When C4Cl3N3O2 [C2/m, No. 12] is calculated with r2SCAN+D4, the density is 1.77 g/cm³ and the energy above competing phases is 94 meV/atom.

We ran r²SCAN on Ca2Mn5Sn3 [I4/mmm] (remark: the magnetic order is undecided) and found that its largest atomic moment is 3.98 μB, its magnetisation is 0.00 T, its size of the spin polarisation at Fermi level is 0.0 % and its lead of parallel spins over the best other order is -136.6 meV per magnetic atom.

We ran RPBE on the (0 0 1) surface plane of Ru2Si2Y [I4/mmm, No. 139] and found that its adsorption energy of N by RPBE is 0.14 eV.

We ran r²SCAN on TiRhP [Pnma] (no spin) and found that its density is 7.36 g/cm³, its cohesive energy is 5.75 eV/atom and its states at Fermi level is 0.138 per eV per atom.

When Al2CuNi [Fm-3m, No. 225] (pH: 7) is calculated with a Pourbaix diagram (r2SCAN, with tabulated energies of ions and oxides), the driving force to decompose in water at pH 7 and 0 V is 1.81 eV per atom and the share of its atoms other than O and H that dissolve or leave as gas at pH 7 and 0 V is 0.0 %.

When C4NbTa2Ti [I-4m2, No. 119] is calculated with PET-OMAD-S (machine-learned potential), the shear modulus (Hill average) is 159.0 GPa, the Young's modulus (Hill average) is 401.3 GPa, the elastic constant C11 is 607.5 GPa, the elastic constant C12 is 121.4 GPa, the elastic constant C13 is 119.4 GPa and the elastic constant C33 is 595.5 GPa.

We ran MS2 on L10 AuCu [P4/mmm, No. 123] and found that its density of states within about 0.2 eV of the Fermi level is 0.308 states/eV per atom and its mean Fermi velocity is 10.86 10⁵ m/s.

When AsBa2 [P-3m1, No. 164] is calculated with r²SCAN, the density is 3.58 g/cm³, the cohesive energy is 3.41 eV/atom and the states at Fermi level is 0.474 per eV per atom.